{"compound": "sodium calcium plutonium sulfide (Na2Ca3PuS6)", "space_group": "C2/m", "method": "r²SCAN", "effective density of states for holes at T = 300 K [per cm³]": 2e+19, "valence-band separation E_v1 − E_v2 within the VBM spin channel [eV]": 0.28, "energy separation between the spin-up and spin-down valence-band maxima [eV]": 0.51}
{"compound": "Zr-Ga-Al compound ZrGaAl2", "space_group": "P4/mmm", "method": "vdW-DF2", "bulk modulus [GPa]": 80}
{"compound": "NbCl5", "space_group": "P21/c", "method": "r2SCAN+rVV10", "formation energy relative to the convex hull [meV/atom]": 0.0, "atomisation energy per atom [eV per atom]": 3.80, "mass density [g cm⁻³]": 2.86, "experimental value": "NbCl5 (monoclinic, C2/m): density = 2.78 g/cm³ (single crystal)"}
{"compound": "Ti5Pd6Al", "space_group": "Cmmm", "method": "r²SCAN", "net magnetic moment μ [μ_B/atom]": 0.1}
{"compound": "lanthanum iridium tin phosphide (LaIr2SnP)", "space_group": "P4/nmm", "method": "r²SCAN", "La-5d N(E_F) per eV per La atom": 0.41, "La-4f N(E_F) per eV per La atom": 0.059, "Ir-5d N(E_F) per eV per Ir atom": 0.31, "Sn-5s N(E_F) per eV per Sn atom": 0.053, "Sn-5p N(E_F) per eV per Sn atom": 0.23, "P-3p N(E_F) per eV per P atom": 0.21}
{"compound": "cubic CsPbCl3", "space_group": "Pm-3m", "method": "vdW-DF3-opt2", "G_iso [GPa]": 10.4, "aggregate Young's modulus [GPa]": 27.6, "polycrystalline Poisson's ratio ν": 0.319, "elastic stiffness c11 [GPa]": 60.2, "elastic stiffness c12 [GPa]": 7.9, "elastic stiffness c13 [GPa]": 7.9, "experimental value": "shear modulus = 5.67 GPa (cubic perovskite, single crystal, 323 K, isotropic Hill average from single-crystal elastic constants, ultrasonic pulse), Poisson's ratio = 0.373 (cubic perovskite, single crystal, 323 K, isotropic Hill average from single-crystal elastic constants, ultrasonic pulse)"}
{"compound": "barium gold zinc germanide (BaAuZn2Ge)", "space_group": "I4mm", "method": "Eliashberg theory (on r2SCAN's linear response, with PBEsol's spin-orbit correction)", "γ (r2SCAN, with SOC correction if any) [mJ/(mol K²)]": 5.69, "anisotropic Eliashberg Tc with the r2SCAN functional (incl. SOC correction, if any) [K]": 0.5, "λ": 0.471, "isotropic Eliashberg T_c (r2SCAN, SOC-corrected where applicable) [K]": 0.5, "clean-limit London penetration depth (r2SCAN, with any spin-orbit correction) [nm]": 50, "ξ_clean (r²SCAN, incl. spin-orbit coupling correction, if any) [nm]": 1514}
{"compound": "titanium tin oxide (TiSn7O16)", "space_group": "Immm", "method": "r²SCAN", "specific heat capacity at 300 K [kJ/(kg K)]": 0.394}
{"compound": "cubic Rb2S(111) on a cubic SrTiO3(100) substrate, fit 2", "method": "r2SCAN+rVV10 with HSE06 band edges", "valence-band offset (Rb2S minus SrTiO3) [eV]": 1.61, "conduction-band offset (Rb2S minus SrTiO3) [eV]": 1.23}
{"compound": "(NH4)2Zn(H2P2O7)2·2H2O", "space_group": "P-1", "method": "r2SCAN+rVV10", "mean atomic volume [Å^3/atom]": 9, "experimental value": "volume = 9.61 Å³/atom (301 K, diffraction)"}
{"compound": "orthorhombic GeS", "space_group": "Pnma", "system": "F on S's site, in the growth that favours it most", "method": "r2SCAN+rVV10 with HSE06 band edges", "formation energy (E_F = E_g/2) [eV]": 1.26}
{"compound": "Ta-Al compound Ta5Al", "space_group": "C2/m", "method": "GGA-PBEsol", "average DOS within approximately ±0.2 eV of the Fermi level [states/eV per atom]": 0.806, "polycrystalline shear modulus in the Voigt-Reuss-Hill approximation [GPa]": 60.12, "Young's modulus E in the Hill approximation [GPa]": 163.1, "polycrystalline Poisson's ratio ν (Hill average)": 0.357, "aggregate compressional wave velocity V_P [km/s]": 4.271, "transverse sound velocity v_t of the polycrystalline aggregate [km/s]": 2.015}
{"compound": "fluorite-type platinum dialuminide", "space_group": "Fm-3m", "method": "PBEsol+SOC", "electron-phonon coupling parameter λ_ep": 0.40, "share of the total EPC constant due to the three lowest-frequency phonon branches [%]": 58, "critical temperature for superconductivity [K]": 0.27, "T_c^aniso [K]": 0.28, "McMillan superconducting critical temperature [K]": 0.36, "Allen-Dynes superconducting critical temperature [K]": 0.36, "experimental value": "superconducting temperature = 0.5 K (CaF2 type)"}
{"compound": "Zr-Fe-Sn compound ZrFeSn", "space_group": "F-43m", "method": "r²SCAN", "E_form [eV per atom]": -0.2}
{"compound": "Eu7H12Br2", "space_group": "P-6", "method": "r²SCAN", "formation energy relative to the convex hull [meV/atom]": 1, "atomisation energy per atom [eV per atom]": 3.12, "mass density [g cm⁻³]": 6.38}
{"compound": "actinium rhodium oxide (Ac4RhO7)", "space_group": "C2/m", "method": "r²SCAN", "saturation magnetic polarisation J_s [T]": 0.057, "spin polarisation at the Fermi level [%]": -100}
{"compound": "copper niobium sulfide (CuNbS3)", "space_group": "Pnma", "system": "S vacancy defect, direct coordinates 0.42 0.25 0.67, Wyckoff symbol 4c", "method": "r2SCAN with HSE06 band edges", "remark": "further charges may be stable", "ε(+2/+1) − E_v [eV]": 0.78, "E_c − ε(+2/+1) [eV]": 0.23, "ε(+1/0) − E_v [eV]": 0.96, "E_c − ε(+1/0) [eV]": 0.06}
{"compound": "Sc-Co-Pt-Ga compound ScCoPtGa", "space_group": "F-43m", "method": "r2SCAN+SOC", "orbital moment of Pt for c-axis magnetisation [μB]": 0.025, "Pt orbital moment for magnetization along the a axis [μB]": 0.004}
{"compound": "cobalt mononitride", "space_group": "F-43m", "method": "r²SCAN", "vibrational free energy at 50 K [meV/atom]": 68, "vibrational free energy at 100 K [meV/atom]": 66, "vibrational free energy at 200 K [meV/atom]": 57, "vibrational free energy at 298 K [meV/atom]": 40, "vibrational free energy at 600 K [meV/atom]": -46, "vibrational free energy at 1000 K [meV/atom]": -215}
{"compound": "ordered Sr0.5Ca0.5AgAs", "space_group": "P-3m1", "method": "r²SCAN", "C11 [GPa]": 136, "C12 [GPa]": 56.2, "C13 [GPa]": 26.3, "C33 [GPa]": 71.9, "C44 [GPa]": 28.8, "C14 [GPa]": 5.8}
{"compound": "Ca2Pt4CuSi3", "space_group": "P-4m2", "method": "r²SCAN", "unscreened free-electron (Drude) plasma energy [eV]": 4.67, "minimum Drude plasma frequency over polarization directions [eV]": 3.52, "lowest-energy plasmon [eV]": 15.28, "LSPR quality factor −ε′/ε″ (λ = 633 nm)": 0.53, "solar absorptance α_s (opaque) [%]": 37, "luminous transmittance T_lum for a 10 nm thin film [%]": 34}
{"compound": "Y-Tl-Sn compound YTlSn", "space_group": "Cmcm", "method": "r2SCAN+rVV10", "majority-minus-minority spin polarisation of the current [%]": 0.00, "v_F (rms) [10⁵ m/s]": 6.79, "minimum directional plasma frequency [eV]": 3.99, "ρλ figure of merit [10⁻¹⁶ Ω m²]": 15.3, "resistivity–mean free path product along the most favorable axis [10⁻¹⁶ Ω m²]": 10.0, "ρ_0λ along the worst transport axis [10⁻¹⁶ Ω m²]": 21.7}
{"compound": "lead europium telluride (PbEuTe2)", "space_group": "P4/mmm", "method": "r2SCAN+rVV10", "m_h (∥ ab) [m0]": 6.2}
{"compound": "W2Rh9Pt", "space_group": "P4/mmm", "method": "r²SCAN", "DOS at the Fermi level [per eV per atom]": 0.79}
{"compound": "erbium niobium nitride (ErNbN2)", "space_group": "P63/mmc", "method": "r2SCAN+rVV10", "remark": "4f moments left out", "net magnetic moment μ [μ_B/atom]": 0.0}
{"compound": "Nb-Fe-Ni compound NbFeNi", "space_group": "Imma", "method": "r²SCAN", "E_form [eV per atom]": -0.1}
{"compound": "silver sesquioxide", "space_group": "Fdd2", "system": "XPS O 1s signal, reference: IrO2, in space group 136", "method": "r²SCAN", "binding energy E_B (E_VBM = 0) [eV]": 527.94, "BE shift [eV]": -2.06, "initial-state core-level shift [eV]": -1.89, "screening correction to the initial-state core-level shift [eV]": -0.16}
{"compound": "cesium barium iodide (CsBa2I5)", "space_group": "Immm", "method": "r2SCAN+rVV10 shifted to the HSE06 gap", "direct absorption edge (α = 1 μm⁻¹) [eV]": 4.45, "computed optical absorption onset relative to E_g [eV]": 0.38, "direct absorption edge (α = 10 μm⁻¹) [eV]": 5.18, "direct-transition absorption coefficient α(589 nm) [per μm]": 0.00, "photovoltaic efficiency limit of a 0.5 μm film from direct optical transitions [%]": 0.0}
{"compound": "AuPb3", "space_group": "I-42m", "method": "r2SCAN, from the Fermi surface", "mean plasma energy ħω_p [eV]": 3.88}
{"compound": "Ba2Zn4InGa3", "space_group": "P-4m2", "method": "r²SCAN", "number of electrons in occupied 5p states per Ba atom": 6.0, "centroid of the occupied Ba 5p PDOS (E_F = 0) [eV]": -13.35, "number of electrons in occupied 3d states per Zn atom": 10, "centroid of the occupied Zn 3d PDOS (E_F = 0) [eV]": -7.29, "number of electrons in occupied 5s states per In atom": 1.4, "centroid of the occupied In 5s PDOS (E_F = 0) [eV]": -5.32}
{"compound": "C20H14SSe", "space_group": "P-1", "method": "r2SCAN+rVV10", "V_zz at the Se nucleus [×10²¹ V/m²]": -66.9, "(V_xx − V_yy)/V_zz at the Se site": 0.52, "V_zz at the S nucleus [×10²¹ V/m²]": -26.2, "(V_xx − V_yy)/V_zz at the S site": 0.69, "modulus of the sulfur nuclear quadrupole coupling e²Qq/h [MHz]": 43.9, "highest pure quadrupole resonance frequency of sulfur [MHz]": 23.6}
{"compound": "β-gallium sesquioxide", "space_group": "C2/m", "system": "substitutional Be on the Ga site complexed with substitutional Zn on the Ga site", "method": "HSE", "remark": "the host may rearrange around Be_Ga–Zn_Ga(+2)", "binding energy E_b for (Be_Ga-Zn_Ga)^+2 from Be_Ga^+1 + Zn_Ga^+1 (positive = bound) [eV]": 0.50}